Calculated properties

RbHPo (space group Amm2) / r2SCAN+rVV10 / electronic DOS at the Fermi energy 0.47 per eV per atom
BaAg2SnTeS3 (space group P1) / r2SCAN+rVV10 / specific heat cv at 298 K 0.272 J/(g K)
LaAu2GeSi (space group I4mm) / DFT (r2SCAN) / B0 107 GPa
GaSCl (space group P213) / DFT (r2SCAN) / calculated bandgap energy 3.53 eV
Ta5Mn4Ru (space group P4/mmm) / DFT (r2SCAN) (remark: metallic, and in good metals electrons carry most of the heat) / Pugh's ductility index (B/G) 2.06 / longitudinal sound velocity vL 5.51 km s⁻¹ / S-wave velocity VS 2.99 km s⁻¹ / average sound velocity 3.34 km s⁻¹ / θD 408 K / minimal lattice thermal conductivity (k_min) 1.1 W/(m·K)
YCo4Sn3Sb9 (space group Cm) / r2SCAN+rVV10 / ΔHf -0.21 eV/atom
TmMoO4F (space group C2/m) / DFT (r2SCAN) (remark: 4f levels left out) / calculated bandgap energy 4.14 eV
LiRhPdZn (space group F-43m) / PET-OMAD-S (machine-learned potential) / lowest Γ-point phonon frequency excluding acoustic modes (imaginary reported as negative) 156.7 cm-1
MnAsTe4 (space group P2/m) / r2SCAN+rVV10 / electronic DOS at the Fermi energy 0.53 per eV per atom
Y2AgS (space group Cmcm) / DFT (r2SCAN) / (1/ρ)(dρ/dT) at room temperature 0.35 % per K / volume resistivity at 77 K 7.7 μΩ-cm / resistivity of a 8 nm nanowire along the most favorable of the three axes at room temperature 45 μΩ-cm / 300 K current-weighted mean free path of conduction electrons 5.3 nm / τ_Drude (300 K) 10 fs / κel at room temperature from the Wiedemann–Franz relation 18 W/(m·K)
Pd8Bi2P (space group Immm) / DFT (r2SCAN) / n(P 3p) per atom summed over filled states 3.4 / occupied P 3p band center relative to the Fermi level -5.35 eV
VIr3(100) (Pm-3m)/SrO(100) (Fm-3m) stack / r2SCAN+rVV10 (remark: this method failed a lab check: work of separation) / work of separation 1.82 J/m²
Sc4In3Al (space group Im-3m) / DFT (r2SCAN) (remark: the magnetic order is undecided) / magnetization M 0.00 μB/atom
Sc2Zr2Zn (space group I4/mmm) / DFT (r2SCAN) / B0 78 GPa
C20H12N2O8 (space group P-1) / r2SCAN+rVV10 / ΔHf -0.24 eV/atom
WCl4 (space group C2/m) / BLYP / a-axis length 19.607 Å / b-axis lattice constant 6.638 Å / c-axis lattice parameter 13.185 Å / unit-cell angle β 132.15 °; vs lab value: a = 11.782, b = 6.475, c = 8.062 Å (single crystal, single-crystal X-ray diffraction, on the paper's own axes)
HfNiRhZn (space group F-43m) / DFT (r2SCAN) / CIELAB lightness L* 70 / CIELAB a* -5 / CIE b* -2 / C* 6
Zr3SnN2 (space group P63/mmc) / DFT (r2SCAN) / hyperbolic spectral bandwidth Δ(ħω) 0.00 eV / ⟨ε2^inter⟩ (800–2500 nm) 40
InAl3As2Sb2 (space group R3m), ε_biax = +3% in the (0001) plane / DFT (r2SCAN) / lowest Γ-point phonon frequency excluding acoustic modes (imaginary reported as negative) 43.05 cm-1
TlCuHfSe3 (space group Cmcm), Mg dopant on a Cu site, on 1 of 6 sublattice sites / DFT (r2SCAN) / a-axis length 3.855 Å / b-axis lattice constant 14.73 Å / c-axis lattice parameter 10.23 Å / average distance from the dopant site to its 4 nearest neighbors 2.487 Å / ΔV_atom/V_atom 1.312 %
Pb2CdO2ICl (space group Cm) / r2SCAN+rVV10 / average electron effective mass 0.52 m₀
ZrFeRhAl (space group F-43m), T = 600 K / DFT (r2SCAN) / frequency ω at which the normalized cumulative κL reaches 50% 103 cm-1 / frequency ω at which the normalized cumulative κL reaches 90% 217 cm-1
Sn6Ge7Pb3 (space group Pm), at p = 2 GPa / hybrid DFT (HSE06) / N(E) within ~0.4 eV of EF 0.116 states/eV per atom
Mg3ZnSn2O8 (space group Imm2), neutral Mg self-interstitial, 28-atom host supercell, chemical potentials taken from the elemental phases / DFT (r2SCAN) / formation energy 2.06 eV